| Compound | Symmetry | Case | Theory | Remark | Result | experiment |
|---|---|---|---|---|---|---|
| ScTaO4 | Pnc2 | Zr on Sc's site | r2SCAN with HSE06 band edges | further charges may be stable | (+1/0) defect level above the top of the valence band 4.72 eV; (+1/0) defect level below the bottom of the conduction band 0.52 eV | - |
| cubic Fe6ZnInN2 | Fm-3m, No. 225 | neutral interstitial C atom (C(i)), 40-atom simulation cell | PBEsol | - | displacement d_max of the most displaced host atom 0.308 angstrom | - |
| c-BN | - | substitutional C impurity at the B site paired with a N vacancy defect (C(B)–Vac(N)) | HSE06 | C_B–v_N(-2) can rearrange into a lower defect; the host may rearrange around C_B–v_N(-2); C_B–v_N can rearrange into a lower defect; shallow levels aren't counted | lowest stable charge state -2 e | - |
| Ca2ZrTiO6 | P21/c | holes | HSE06+SOC | - | Seebeck coefficient α for a doping density of 1e+18/cm³ at 900 K 913 uV/K; Seebeck coefficient α for a doping density of 1e+19/cm³ at 900 K 715 uV/K; Seebeck coefficient α for a doping density of 1e+20/cm³ at 900 K 517 uV/K; Seebeck coefficient α for a doping density of 1e+21/cm³ at 900 K 323 uV/K | - |
| cubic Y2Rh6SiB | Fm-3m, No. 225 | - | r²SCAN | - | electronic DOS at the Fermi energy 0.72 per eV per atom | - |
| K4FeO4 | P-1 | - | HSE06 | - | highest Fe on-site moment magnitude within atom-centered spheres 3.03 μ_B; highest O on-site moment magnitude within atom-centered spheres 0.13 μ_B | - |
| tetragonal Zr2Au2In | P4/mbm, No. 127 | - | r²SCAN | - | 5p-projected electron count per In site in the occupied bands 2.5; occupied In 5p band center relative to the Fermi level -3.04 eV | - |
| K3PO3Se | P21/m | - | r²SCAN | - | b-axis hole mass mh,b 3.8 m0; effective mass of holes at 17° to the c-axis 31 m0 | - |
| cubic TiNb | Fd-3m, No. 227 | - | AM05 | - | frequency of the lowest Γ-point optical mode (negative values denote imaginary frequencies) 116.6 1/cm | - |
| monoclinic PbTi3O7(100) grown on cubic SiGe(110) | - | - | r2SCAN+rVV10 with HSE06 band edges | - | valence band offset (PbTi3O7 relative to SiGe) -2.06 eV; conduction band offset (PbTi3O7 relative to SiGe) 0.22 eV | - |
| trigonal Li2ZrN2 | P-3m1, No. 164 | - | HSE06 | - | formation energy from the elements -1.2 eV per atom | - |
| fluornatrocoulsellite (Na3CaMg3AlF14) | - | - | r2SCAN shifted to the HSE06 gap | - | index of refraction at 589 nm for light polarized perpendicular to the c-axis 1.37; n (E ∥ c, λ = 589 nm) 1.38 | - |
| Rb2CuHgF6 | I4/mmm | - | r2SCAN+U | - | largest sphere-integrated spin magnetisation 0.78 μ_B | - |
| YNiZn | Pnma | - | r²SCAN | - | stiffness matrix element C44 55.9 GPa; stiffness matrix element C55 28.9 GPa; stiffness matrix element C66 32.0 GPa | - |
| rhombohedral GaAl4N2As3 | R3m, No. 160 | biaxial ε∥ = +1.5%, (0001) plane | SCAN+rVV10 | - | computed electronic band gap 0.0 eV | - |
| cubic ScAuSn(110)/orthorhombic Ba2ZnAs2(010) | - | - | r2SCAN+rVV10 | - | work of separation (WoS) 0.74 J m⁻²; minimum distance across the interface d_min 2.70 angstrom; interface dipole 2.31 eV | - |
| orthorhombic CdHg2S2Se | Cmc21, No. 36 | under 3 GPa | HSE06 | - | d_max from Se to its first coordination shell 2.631 angstrom; volumetric strain -4.699 % | - |
| orthorhombic NiPt5 | Cmmm, No. 65 | - | r²SCAN | - | density of states at the Fermi energy including spin-orbit interaction 1.34 per eV per atom; E_coh (SOC) 5.10 eV per atom | - |
| trigonal Ba3Ga2ZrO8 | P-3m1, No. 164 | - | r²SCAN | has imaginary modes; without LO-TO splitting | top zone-centre optical mode 804 1/cm | - |
| cubic TaN(100) contact to cubic NaF(100) | - | - | r2SCAN+rVV10 with HSE06 band edges | this method failed a lab check: a barrier's change between two metals on one substrate | n-type Schottky barrier height 0.661 eV; p-type Schottky barrier height 8.18 eV | - |
| monoclinic Co5Ni2 | C2/m, No. 12 | - | SevenNet-0 (machine-learned potential) | - | formation energy from the elements 0.0 eV per atom | - |
| orthorhombic Zn3SiAs4 | Pmn21, No. 31 | - | r²SCAN | - | Zn 3d PDOS at EF (states/eV/Zn atom) 0.042; Si 3p PDOS at EF (states/eV/Si atom) 0.079; As 4s PDOS at EF (states/eV/As atom) 0.009; As 4p PDOS at EF (states/eV/As atom) 0.80 | - |
| tetragonal Y2S2Te | I4/mmm, No. 139 | - | r²SCAN | - | V/N 27 Å3/atom | - |
| B2 RhAl | - | - | OFR2 | - | formation energy from the elements -1.1 eV per atom | formation enthalpy = -212.7 kJ/mol (powder, direct synthesis calorimetry) |
| orthorhombic Y4PdGa3 | Pmm2, No. 25 | - | r²SCAN | - | d(log moment)/d(log volume) -3.03; B 73.2 GPa | - |
| kieserite-type ZnSeO4·H2O | - | - | HSE06 | - | computed electronic band gap 5.1 eV | - |
| orthorhombic Rb2AgBi | Cmcm, No. 63 | - | r2SCAN+rVV10 | - | bulk-to-shear modulus ratio 2.41; speed of sound (longitudinal) 2.24 km s⁻¹; shear wave velocity 1.16 km s⁻¹; mean sound speed 1.30 km s⁻¹; T_Debye 115 K; amorphous limit of the lattice thermal conductivity 0.22 W m-1 K-1 | - |
| orthorhombic ScTiB4 | Pmmm, No. 47 | - | r²SCAN | - | bulk modulus B 225 GPa | - |
| hexagonal SrCe2O4 | P63/mmc, No. 194 | - | r²SCAN | - | crystallographic density Dx 6.27 g/cm^3; energy relative to the most stable decomposition products 70 meV atom⁻¹; cohesive energy (E_coh) 6.41 eV per atom | - |
| CsLiLa2Te4 | Cmcm | - | r2SCAN+rVV10 | - | EFG tensor eigenvalue Vzz for Cs -2.09 ×10²¹ V/m²; η of the EFG at Cs 0.78; magnitude of CQ(Cs) 0.174 MHz; highest ν_NQR(Cs) 0.035 MHz; EFG tensor eigenvalue Vzz for Li -0.053 ×10²¹ V/m²; η of the EFG at Li 0.08 | - |
| La3Y2ScTe6 | C2/m | - | r2SCAN+rVV10 | - | mean Bader effective charge QB of La 1.43 e; mean Bader effective charge QB of Y 1.66 e; mean Bader effective charge QB of Sc 1.54 e; mean Bader effective charge QB of Te -1.53 e | - |
| trigonal Bi4As2S3 | P-3m1, No. 164 | CB electrons | r2SCAN+SOC | The undoped crystal's own electrons and holes change the coefficient by 10 μV/K or more up to 10¹⁹ per cm³ at 300 K, up to 10²⁰ at 600 K and up to 10²⁰ at 900 K, and the second set's often at heavier doping and lower temperature too. Those values, of which some even have their sign reversed, hang on the gap, and on giving electrons and holes the same relaxation time. r2SCAN usually makes a gap too narrow. HSE06 gives these bands a gap of 0.10 eV | Seebeck coefficient α for a doping density of 1e+18/cm³ at 300 K 31 uV/K; Seebeck coefficient α for a doping density of 1e+19/cm³ at 300 K -76 uV/K; Seebeck coefficient α for a doping density of 1e+20/cm³ at 300 K -51 uV/K | - |